With r²SCAN+rVV10, we obtain for VBi3 (space group Cmce) an energy of formation of 0.09 eV/atom.
Calculations on Ca$_2$GdIn$_9$ (space group I4/mmm, No. 139) with SevenNet-l3i5 (machine-learned potential) yield an energy of formation of -0.38 eV/atom.
With PBEsol, we obtain for Ti$_2$ZrAl$_6$ (space group P6/mmm, No. 191) an energy of formation of -0.34 eV/atom.
With r2SCAN, we obtain for LuAg(CO3)2 (space group C2/c) an energy of formation of -1.92 eV/atom.
With r2SCAN, we obtain for LaCuO$_3$ (space group R$\bar{3}$c, No. 167) an energy of formation of -2.25 eV/atom.
Calculations on Ca$_2$Rh$_3$As (space group R$\bar{3}$m, No. 166) with r²SCAN-L yield an energy of formation of -0.68 eV/atom.
Calculations on B2 ZrCo (space group Pm$\bar{3}$m, No. 221) with PET-OMat (a learned potential that was trained on PBE), at its own relaxed structure and not DFT's yield an energy of formation of -0.31 eV/atom. Experiment gives it a formation enthalpy of -71.6 kJ/mol, or -0.371 eV/atom (298 K, direct synthesis calorimetry).
With OFR2, we obtain for CaZnGe (space group P6$_3$/mmc, No. 194) an energy of formation of -0.58 eV/atom.
Calculations on La$_3$Pd$_2$CuIn$_3$ (space group P$\bar{6}$2m, No. 189) with r2SCAN yield an energy of formation of -0.77 eV/atom.
Calculations on CaPd$_2$In (space group Fm$\bar{3}$m, No. 225) with r2SCAN yield an energy of formation of -0.69 eV/atom.
With LDA, we obtain for Sc$_3$Rh$_2$ (space group P$\bar{3}$m1, No. 164) (remark: doubtful: it includes the strain energy of another functional's geometry) an energy of formation of -0.75 eV/atom.
Calculations on ZrNb5C6 (space group P4/mmm) with LDA (remark: doubtful: it includes the strain energy of another functional's geometry) yield an energy of formation of -0.67 eV/atom.